DFT results

| Compound | Symmetry | Case | measured | Method | Volume [Å³/atom] |
|---|---|---|---|---|---|
| Ag3Ga2 | Pnma | - | - | r²SCAN | 18 |
| PbAl2SiO6 | C2/c, no. 15 | - | - | r²SCAN | 14 |
| Ba6SnGeO2 | Pmma, no. 51 | superlattice period 2 + 2 | - | r²SCAN | 32 |
| double perovskite Ba2ZnMoO6 | - | - | - | GGA-PBEsol | 13 |
| VSn2S3Se3 | R3 | -1.2% biaxial strain in the (0001) plane | - | r2SCAN+D3(BJ) | 23 |
| Pt2Ni3 | R-3m, no. 166 | - | - | GGA-PBEsol | 13 |
| In2Ti2O7 | C2/m, no. 12 | - | - | HSE | 14 |
| dimagnesium silicate | I-42d, no. 122 | under 1.5 GPa | Mg2SiO4 (Pnma) at ambient pressure: volume 10.37 Å³/atom (298 K, diffraction) | r2SCAN+D3(BJ)-ATM | 11 |
| LaRh2AsP | P4/nmm, no. 129 | - | - | r²SCAN | 18 |
| WSi3C4 | Amm2 | - | - | r²SCAN | 11 |
| Ca3SbBr3 | Pm-3m, no. 221 | - | - | GGA-PBEsol | 31 |
| L12 PuAl3 | - | - | - | r²SCAN | 19 |